Computed values

1. Nb<sub>3</sub>Sb<sub>2</sub>Te<sub>5</sub> (space group No. 217): r2SCAN+rVV10 average volume per atom 23.9 Å3/atom
2. marcasite-type RuTe<sub>2</sub>: r2SCAN+rVV10 average volume per atom 22.9 Å3/atom [lab value: volume = 22.66 Å³/atom (diffraction)]
3. CuAu-ordered In<sub>0.5</sub>Ga<sub>0.5</sub>Sb (space group No. 115): DFT-LDA average volume per atom 30.5 Å3/atom
4. wurtzite BP, (0001)-plane biaxial strain: -0.5%: DFT-LDA average volume per atom 11.2 Å3/atom [lab value: unstrained BP (F-43m): volume = 11.77 Å³/atom (diffraction)]
5. lutetium copper sulfide LuCuS<sub>2</sub> (space group No. 62): r²SCAN average volume per atom 19.7 Å3/atom [lab value: volume = 20.06 Å³/atom (diffraction)]
6. CN<sub>3</sub>Zr<sub>4</sub> (space group No. 221): GGA-PBEsol average volume per atom 12.0 Å3/atom
7. rock-salt SnP (space group Fm-3m): vdW-DF-C09 average volume per atom 21.6 Å3/atom
8. PdPtBi<sub>4</sub> intermetallic (space group No. 123): r2SCAN+rVV10 average volume per atom 25.9 Å3/atom
9. ordered Sr<sub>0.5</sub>Ba<sub>0.5</sub>ZrO<sub>3</sub> (space group No. 123), ε_[100] = -0.75%, uniaxial: r²SCAN average volume per atom 14.5 Å3/atom
10. tin telluride Sn<sub>5</sub>Te<sub>4</sub> (space group No. 164): r²SCAN average volume per atom 31.5 Å3/atom
11. magnesium iridium antimonide MgIrSb (space group No. 216): r²SCAN average volume per atom 20.0 Å3/atom
12. rhombohedral N<sub>3</sub>Na, (0001)-plane biaxial strain: -0.8%: GGA-PBEsol average volume per atom 14.4 Å3/atom
13. 2H-LiTaS2 (space group P63/mmc): r²SCAN average volume per atom 15.7 Å3/atom
14. zinc iron scandium oxide Zn<sub>4</sub>FeScO<sub>7</sub> (space group No. 160): r2SCAN+U average volume per atom 11.6 Å3/atom
15. hexagonal CdTe, at 1.5 gigapascals: Stillinger-Weber (force field) average volume per atom 32.8 Å3/atom [lab value: CdTe (F-43m) at ambient pressure: volume = 34.01 Å³/atom (diffraction)]
16. iron fluoride Fe<sub>2</sub>F<sub>5</sub> (space group No. 2): r2SCAN+U average volume per atom 12.1 Å3/atom